wurtzite AlN by PET-OMAD-S (machine-learned potential) → lowest optical phonon at the zone centre (negative if imaginary) 224.5 cm⁻¹, mean linear thermal expansion coefficient at 300 K 3.371 10⁻⁶/K, thermal expansion coefficient across the c axis at 300 K 4.205 10⁻⁶/K, thermal expansion coefficient along the c axis at 300 K 1.702 10⁻⁶/K, mean Grüneisen parameter at 300 K 0.800, heat capacity at constant pressure at 300 K 30.84 J/(mol K); vs observed: linear thermal expansion coefficient 2.56 10⁻⁶/K (295 K, compiled room-temperature measurements), linear thermal expansion coefficient 5.3 10⁻⁶/K (wurtzite, in the basal plane, 293 to 1073 K, X-ray diffraction), linear thermal expansion coefficient 4.15 10⁻⁶/K (hexagonal, along c), heat capacity 30.2 J/(mol K) (300 K, tabulated as constant-volume specific heat)
wurtzite ZnO, under 8 GPa by PBEsol → lowest optical phonon at the zone centre (negative if imaginary) 77.54 cm⁻¹, mean linear thermal expansion coefficient at 300 K 0.483 10⁻⁶/K, mean Grüneisen parameter at 300 K 0.091, heat capacity at constant pressure at 300 K 39.04 J/(mol K), entropy at 298.15 K 44.64 J/(mol K); vs observed: ZnO (P63mc) at ambient pressure: linear thermal expansion coefficient 4 10⁻⁶/K (average coefficient), Grüneisen parameter 0.81; ZnO (zincite, P63mc) at ambient pressure: heat capacity 40.25 J/(mol K) (298 K), standard entropy 43.64 J/(mol K) (298 K)
CdMgS2 [P3m1] by PBEsol → lowest optical phonon at the zone centre (negative if imaginary) 59.72 cm⁻¹, mean linear thermal expansion coefficient at 300 K 3.592 10⁻⁶/K, thermal expansion coefficient across the c axis at 300 K 4.475 10⁻⁶/K, thermal expansion coefficient along the c axis at 300 K 1.825 10⁻⁶/K, mean Grüneisen parameter at 300 K 0.405, heat capacity at constant pressure at 300 K 90.40 J/(mol K)
Al2Ni [P-3m1, #164] by PBEsol → lowest optical phonon at the zone centre (negative if imaginary) 171.0 cm⁻¹, mean linear thermal expansion coefficient at 300 K 13.65 10⁻⁶/K, thermal expansion coefficient across the c axis at 300 K 16.29 10⁻⁶/K, thermal expansion coefficient along the c axis at 300 K 8.357 10⁻⁶/K, mean Grüneisen parameter at 300 K 1.774, heat capacity at constant pressure at 300 K 69.15 J/(mol K)
alpha-AlF3 [R-3c] by PET-OMAD-S (machine-learned potential) → lowest optical phonon at the zone centre (negative if imaginary) 86.84 cm⁻¹, mean linear thermal expansion coefficient at 300 K 22.73 10⁻⁶/K, thermal expansion coefficient across the c axis at 300 K 32.68 10⁻⁶/K, thermal expansion coefficient along the c axis at 300 K 2.847 10⁻⁶/K, mean Grüneisen parameter at 300 K 0.737, heat capacity at constant pressure at 300 K 76.60 J/(mol K); vs observed: heat capacity 75.1 J/(mol K) (298 K)
BInN2 [I-42d, #122] by PET-OMAD-S (machine-learned potential) → lowest optical phonon at the zone centre (negative if imaginary) 155.7 cm⁻¹, mean linear thermal expansion coefficient at 300 K 3.729 10⁻⁶/K, mean Grüneisen parameter at 300 K 0.924, heat capacity at constant pressure at 300 K 60.28 J/(mol K), entropy at 298.15 K 53.24 J/(mol K)
LuOF [R-3m, #166] by PET-OMAD-S (machine-learned potential) → lowest optical phonon at the zone centre (negative if imaginary) 98.62 cm⁻¹, mean linear thermal expansion coefficient at 300 K 11.50 10⁻⁶/K, mean Grüneisen parameter at 300 K 1.582, heat capacity at constant pressure at 300 K 65.16 J/(mol K), entropy at 298.15 K 73.71 J/(mol K)
AuLi2Ge [F-43m, #216] by PBEsol → lowest optical phonon at the zone centre (negative if imaginary) 128.3 cm⁻¹, mean linear thermal expansion coefficient at 300 K 21.65 10⁻⁶/K, mean Grüneisen parameter at 300 K 1.820, heat capacity at constant pressure at 300 K 92.92 J/(mol K), entropy at 298.15 K 125.00 J/(mol K)